* CsKMoBr6 (No. 216), at the lattice parameters of CsKUBr6: LDA+U total magnetic moment per atom 0.2 μB/atom
* Ca2YbCu2O4Cl2 (I4/mmm): r²SCAN NN Cu–O separation 1.94 Å, NN Yb–O separation 2.46 Å, NN Ca–O separation 2.51 Å, NN Cu–Cl separation 2.82 Å
* K3Cu3P2 (R-3m): r2SCAN+rVV10 ΔEf -0.4 eV per atom
* Cs2SO4 (No. 62): r²SCAN static dielectric constant ε0 7
* Cu2InAlSe4 (No. 82), (102)-oriented surface, outermost layer Se, subsurface Cu2InAlSe2, from the bulk band edges: r²SCAN E_vac − E_VBM 5.2 eV
* CaB2O4 (No. 60): r²SCAN absolute value of eQV_zz/h at the boron nucleus 2.53 MHz, highest zero-field quadrupole resonance frequency of the B nuclei 1.32 MHz
* Sr3Al3Ge2SbO14 (No. 150), at 600 kelvin: r²SCAN upper cut-off frequency enclosing 50% of the integrated spectral thermal conductivity κ(ω) for 100 nm grains 73 cm⁻¹, upper cut-off frequency enclosing 90% of the integrated spectral thermal conductivity κ(ω) for 100 nm grains 376 cm⁻¹
* sulvanite-type Cu3TaS4 (P-43m): HSE optical dielectric constant 5.23, refractive index (RI) 2.29, double refraction 0.000, normal-incidence reflectance below the band gap 0.153, electronic part of the polarisability (αel) 23.2 Å³ per formula unit; vs experiment: Cu3TaS4 (P-43m): refractive index = 2.45 (film, at 477 nm, optical interference fringes)
* I4/mmm In(101) on P63/mcm Y5Si3(0001): r2SCAN+rVV10 ideal work of separation (W_sep) 2.33 J/m², smallest cross-interface atomic separation 2.79 Å, Φ(In) − Φ(Y5Si3) 1.56 eV
* ZrRuSi contact to CdZnTe2(001): r²SCAN specific interfacial energy 0.66 J/m²
* Zr3NiRh2Zn3 (No. 189): r²SCAN CIE 1976 lightness 81, colour parameter a* -3, CIE 1976 b* coordinate 2, C* (CIELAB color) 4
* V2WB6 (No. 191): GGA-PBEsol (remark: doubtful) average DOS within approximately ±0.2 eV of the Fermi level 0.418 states/eV per atom
* I4/mcm Mo5Si3(110) on F-43m GaSb(110): r2SCAN+rVV10 with HSE06 band edges (remark: this method failed a lab check: a barrier's change between two metals on one substrate) electron injection barrier 0.447 eV, hole injection barrier 0.167 eV
* CaFeIrGe2 (No. 119): r²SCAN absolute value of the spin moment μS at the Fe site (SOC included) 2.66 μB
* Cmcm SrSn(001) on Fm-3m LaSe(100): r2SCAN+rVV10 ideal work of separation (W_sep) 0.81 J/m², smallest cross-interface atomic separation 3.15 Å, Φ(SrSn) − Φ(LaSe) 1.00 eV
* Hf2TaSi6 (No. 21): GGA-PBEsol average DOS within approximately ±0.2 eV of the Fermi level 0.265 states/eV per atom, modulus of rigidity (Hill average) 129.4 GPa, Hill Young's modulus EH 307.3 GPa, VRH Poisson's ratio 0.188, longitudinal acoustic velocity (polycrystalline average) 6.266 km s⁻¹, vt (polycrystal) 3.885 km s⁻¹
* BaCeSe4 (No. 12): HSE maximum absolute local magnetic moment on Ce (atomic-sphere integration) 0.92 μB
* Y7Pd2S2 (No. 44), (010)-oriented surface, 22.3 Å thick layer: GGA-PBEsol average DOS within approximately ±0.2 eV of the Fermi level 1.034 states/eV per atom
* Y2AuSi (No. 38): r²SCAN occupation n_4d per Y atom 2.0, mean energy of the filled yttrium 4d states measured from the Fermi level -2.37 eV, occupation n_5d per Au atom 9.5, mean energy of the filled gold 5d states measured from the Fermi level -5.32 eV, occupation n_3p per Si atom 3.4, mean energy of the filled silicon 3p states measured from the Fermi level -2.25 eV
* Ta4Pd3Se12 (C2/m): r2SCAN+rVV10 ΔEf -0.7 eV per atom
* ScPdAg (No. 107), Pt_{Pd} defect, 1-in-9 replacement: HSE average DOS within approximately ±0.4 eV of the Fermi level 0.444 states/eV per atom
* Ac2N2Se (No. 15): HSE computed energy band gap 1.4 eV
* Li4SnIrO6 (No. 5): HSE computed Eg (direct) 1.72 eV
* Fe2B2O5 (No. 2): r2SCAN+U average QTAIM charge of Fe 1.52 e, average QTAIM charge of B 2.42 e, average QTAIM charge of O -1.58 e
* Pd4Ag3 (I4/mmm): r²SCAN elastic stiffness constant C11 231 GPa, elastic stiffness constant C12 78.7 GPa, elastic stiffness constant C13 127 GPa, elastic stiffness constant C33 181 GPa, elastic stiffness constant C44 66.5 GPa, elastic stiffness constant C66 28.4 GPa
* La5AgIn4 (No. 123): r²SCAN ρλ along the worst axis 32.3 ×10⁻¹⁶ Ω m², current spin polarization -6 %
* K2FeGeTe4 (No. 121), under uniaxial strain of +1% in the [001] direction, other dimensions fixed: r²SCAN total magnetic moment per atom 0.5 μB/atom
* Ni5Te4 (No. 87): r²SCAN mean Ni Bader volume 11.8 Å^3, mean Te Bader volume 26.2 Å^3
* ZrZnAl4 (Cmmm): r²SCAN zirconium 4d density of states at the Fermi energy per eV per zirconium atom 0.80, zinc 3d density of states at the Fermi energy per eV per zinc atom 0.010, aluminum 3p density of states at the Fermi energy per eV per aluminum atom 0.24
* TiV2Mo6 (No. 12): r²SCAN electronic DOS at the Fermi energy 0.63 per eV per atom
* CaMgIn2 (No. 225): SevenNet-l3i5 (machine-learned potential) ΔEf -0.3 eV per atom
* MgVSn4 (No. 140): r²SCAN K0 63 GPa